Tl2CdSnSe4 (#121), start: r²SCAN
functional: G0W0@r2SCAN
smallest direct energy gap from single-shot GW with r²SCAN orbitals and eigenvalues: 1.54 eV
G₀W₀/r²SCAN gap difference Eg(direct) − Eg(fundamental): 0.00 eV
measured: band gap 1.39 eV (optical)

InAl2SbAs2 (#119)
functional: DFT (PBEsol)
V/N: 27 Å^3/atom

BaC8 (P6/mmm)
functional: r2SCAN meta-GGA
V/N: 12 Å^3/atom

NaCl-type potassium bromide
functional: DFT (PBE)
static dielectric constant: 6
measured: static permittivity 4.52 (4.2 K)

YMnO3 (P63cm), double counting: following, kelvin: 600
functional: PBEsol+DMFT at 600 K
percentage of magnetic-ion-derived states at the poorer edge of the DMFT gap Eg, reported as 0 if Eg is zero or set by a wide band: 65 %

CaCoNiAs2 (#119), -1% biaxial strain in the (110) plane
functional: DFT (PBEsol)
net magnetization: 0.2 μ_B/atom

HfSiSe (P4/nmm)
functional: r2SCAN+D4
net magnetization: 0.0 μ_B/atom

NaCaVF5 (#12)
functional: r2SCAN meta-GGA
density: 3.13 g/cm³
energy relative to competing phases: 34 meV/atom
cohesive energy: 4.98 eV atom⁻¹